DFT results

Zn2Ti2O5 in P2/m was studied in r²SCAN+U, where its cell volume per atom equals 11.6 Å^3/atom. Within r²SCAN+rVV10, Cu4SnO4 in #1 is found to have a cell volume per atom of 11.0 Å^3/atom. Within DFT (r2SCAN), Pb2STe in #122 is found to have a cell volume per atom of 41.5 Å^3/atom. RuAlO4 in #14 was studied in DFT-PBEsol, where its cell volume per atom equals 9.7 Å^3/atom. Experiment gives RbDyO2 (R-3m) a volume of 16.96 Å³/atom (diffraction). Within DFT (r2SCAN), RbDyO2 in #166 is found to have a cell volume per atom of 17.0 Å^3/atom. Within hybrid DFT (HSE06), Ta12MoO33 in #5 is found to have a cell volume per atom of 13.8 Å^3/atom. CaLaMo2O8 in I-4 was studied in r²SCAN+U, where its cell volume per atom equals 13.6 Å^3/atom. U2BiSbTe2 in #11 (superlattice with a 2 + 2 repeat) was studied in DFT (r2SCAN), where its cell volume per atom equals 30.3 Å^3/atom. Ba2Ti6O13 in #12 was studied in DFT (r2SCAN), where its cell volume per atom equals 12.7 Å^3/atom. Within DFT-PBEsol, Al3Se2S in #15 is found to have a cell volume per atom of 18.8 Å^3/atom. Within PET-MAD-S 1.6 (machine-learned potential), barium cuprate in #65 (-0.8% [010] uniaxial strain) is found to have a cell volume per atom of 15.2 Å^3/atom. Within PET-OMAD-S+D3(BJ) (machine-learned potential), Sb4Se2S3 in C2/c is found to have a cell volume per atom of 26.6 Å^3/atom.